DFT results

Mg2Si (dimagnesium silicide) in Fm-3m, No. 225, +2.4% [111] uniaxial strain / HSE03 / computed E_g 0.37 eV [lab value: unstrained Mg2Si (Fm-3m): band gap 0.77 eV (extrapolated to 0 K)]
B2 CoGa in Pm-3m, No. 221 / DFT (PBEsol) / λ_e-ph 0.138 / conduction-electron mean free path at 300 K 28.32 nm
CsBF4 in P4/nbm / DFT (r2SCAN) / density 3.42 g/cm3 / energy above the convex hull of competing phases 26 meV per atom / energy of cohesion 4.97 eV/atom [lab value: CsBF4 (barite type, Pnma): density 3.305 g/cm³]
TbTc2Si2 in I4/mmm, No. 139 / DFT (r2SCAN) / density 7.99 g/cm3 / energy above the convex hull of competing phases 49 meV per atom / electronic density of states at the Fermi level N(E_F) 0.87 per eV per atom
dhcp Co in P63/mmc / DFT (PBEsol) / unit-cell edge length a 2.451 Å / lattice constant c 7.950 Å / density 9.461 g/cm3 / mean NN distance 2.440 Å / minimum nearest-neighbour distance 2.440 Å [lab value: Co (α, hexagonal, P63/mmc): density 8.9 g/cm³]
NaSnTe2 in R-3m, No. 166 / linear response in PBEsol / electron-phonon coupling constant 0.50
Ga6S7 in P-3m1, No. 164 / DFT (r2SCAN) / r2SCAN electronic dielectric constant 5.66
Zr2Se3 in Immm, No. 71 / r2SCAN+D4 / magnetic moment 0.00 μB per atom
ReNiB in Pnma, No. 62, spin polarisation off / DFT (r2SCAN) / computed E_g 0.00 eV
Li5Ir2PdPt2 in P-6m2, No. 187, wavelength: 633, thickness: 10 / r2SCAN+rVV10, for the best-conducting or the mean polarisation / ħω_p of the lowest plasmon (most conductive polarisation or polarisation average) 11.58 eV
TaP (tantalum monophosphide) in I41md, No. 109 / DFT (r2SCAN) / hyperbolic bandwidth 0.00 eV / metric chroma (C*) 1 / L* colour parameter 74 / CIELAB a* 0.00 / yellowness (b*) 1 / solar-weighted absorptance of a planar surface 50 %
L12 Mn3Rh / DFT (r2SCAN) / formation energy -0.33 eV/atom
CuAu-ordered GaAlN2 / DFT (PBEsol) / elastic Debye temperature θ_D 723.2 K
hexagonal argentous oxide / DFT (r2SCAN) / formation energy -0.04 eV/atom [lab value: Ag2O (Pn-3m): formation enthalpy -31.05 kJ/mol (298.15 K)]
RuOs8Pd in P3m1, no spin / DFT (r2SCAN) / density 20.42 g/cm3 / energy of cohesion 7.50 eV/atom / electronic density of states at the Fermi level N(E_F) 0.61 per eV per atom
Cu2PdH2 in I4/mmm, No. 139 / DFT (r2SCAN) / mean atomic volume 8.8 A^3/atom